tetragonal barium titanate (#99), (110) in-plane biaxial strain of -2.4%; PBEsol; calculated smallest direct gap: 1.881 eV; vs measured: unstrained BaTiO3 (P4mm): smallest direct gap = 3.05 eV (298 K, optical absorption)
2H delafossite silver aluminate, (10-10) facet, 10.0 Å slab; HISS; calculated smallest direct gap: 4.244 eV
Ag2SrBaO8 (#1), same cell size and shape as BaSrCu2O8; HSE06; calculated smallest direct gap: 2.227 eV
C2N2Te3 (#62); optB86b-vdW; calculated smallest direct gap: 1.427 eV
Ni2Se3 (#63); vdW-DF-cx (remark: doubtful: the gap is so narrow that the bands may be crossed or inverted); calculated smallest direct gap: 0.360 eV
Zn2Sb2O7 (#12); GW (G0W0 from HSE06); calculated smallest direct gap: 4.545 eV
SnHgAgCuTe4 (#82), (001) in-plane biaxial strain of +0.75%; HSE06; calculated smallest direct gap: 0.216 eV
beta-tridymite SiO2 (P63/mmc), +2.4% shear strain between [1-100] and [0001]; r²SCAN; calculated smallest direct gap: 6.041 eV; vs measured: unstrained SiO2 (P42/mnm): optical gap = 8.75 eV (single crystal, 290 K, optical absorption threshold)
ScAcTeO6 (#149), (11-20) facet, 10.7 Å slab; LDA; calculated smallest direct gap: 2.451 eV
PbHfO4 (#65); GLLB-SC; calculated smallest direct gap: 2.681 eV
NaRb2AsBr2Cl4 (#139), same cell size and shape as Cs2NaAsBr2Cl4; HSE06; calculated smallest direct gap: 3.850 eV
Ti2Ga2O7 (#14); HSE06; calculated smallest direct gap: 5.240 eV
ordered Ga0.6Al0.4As (#44); DD-RSH-CAM; calculated smallest direct gap: 2.000 eV; vs measured: Ga0.6Al0.4As (alloy, F-43m): band gap = 1.92 eV (film, 296 K, band-edge photoluminescence peak energy, composition by AES)
InBa2O3F (#129), (100) facet, 8.3 Å slab; sX-LDA; calculated smallest direct gap: 2.885 eV
aluminum monosulfide (AlS) (#166), same cell size and shape as GaS; N12-SX; calculated smallest direct gap: 3.262 eV
C18H10Br2N2O4 (#14); LDA; calculated smallest direct gap: 0.584 eV
Al5InP4As2 (#156), same cell size and shape as InAl5P4Sb2; PBEsol; calculated smallest direct gap: 0.823 eV
sinoite (disilicon dinitride oxide), strained +3.6% in shear between [100] and [001]; LDA; calculated smallest direct gap: 5.136 eV
ZrSiC2 (#156), (0001) in-plane biaxial strain of +2.4%; r²SCAN0; calculated smallest direct gap: 2.423 eV
AlInSc2N4 (#12), [100] axis strained uniaxially by -2.4%; B1WC; calculated smallest direct gap: 3.074 eV
Al2TeSe4 (#87), P = 1 GPa; DD-PBE0; calculated smallest direct gap: 2.451 eV
BSe (R-3m); DD-r²SCANH; calculated smallest direct gap: 4.111 eV
CdAg2GeS3Se (#8); HSE12s; calculated smallest direct gap: 1.567 eV; hole mass (harmonic mean over directions): 0.445 m_e; shear modulus (Hill average): 18.09 GPa; Young's modulus (Hill average): 48.93 GPa; Poisson's ratio (Hill average): 0.352; longitudinal speed of sound in a polycrystal: 3.997 km/s
ordered Sn0.25Si0.75 (#44), [001] axis strained uniaxially by +1.6%; M08-HX; calculated smallest direct gap: 2.793 eV
SrO (P63/mmc), on the lattice of BaO; MN12-SX; calculated smallest direct gap: 3.197 eV; vs measured: unstrained SrO (NaCl type, Fm-3m): smallest direct gap = 5.79 eV (single crystal, 2 K, direct gap at X point)
magnesium titanate (MgTiO3) (#155), same cell size and shape as MgHfO3; r²SCAN; calculated smallest direct gap: 1.949 eV; vs measured: unstrained MgTiO3 (geikielite, R-3): band gap = 3.7 eV
Y2AsPO6 (#160); DD-RSH-CAM; calculated smallest direct gap: 6.305 eV
Zn4MgS3Se2 (#44); r²SCAN+SOC; calculated smallest direct gap: 2.323 eV
Al2Cd2Te5 (#164); HSE12s; calculated smallest direct gap: 0.843 eV
Ag2SnPbBr6 (Cm), +2% biaxial strain in the (001) plane, other dimensions held; r²SCAN+rVV10; calculated smallest direct gap: 2.884 eV
GeClI (#62), same cell size and shape as SnClI; HSE06@PBE; calculated smallest direct gap: 2.960 eV
IrRbCs2O6 (#225); HSE06; calculated smallest direct gap: 1.515 eV